Computed values

| compound | functional | Reuss bulk modulus at 300 K by r2SCAN [GPa] | experiment |
|---|---|---|---|
| ilmenite-type manganese(II) titanate | r2SCAN, Reuss's bound at 300 K | 167.4 | bulk modulus 170 GPa |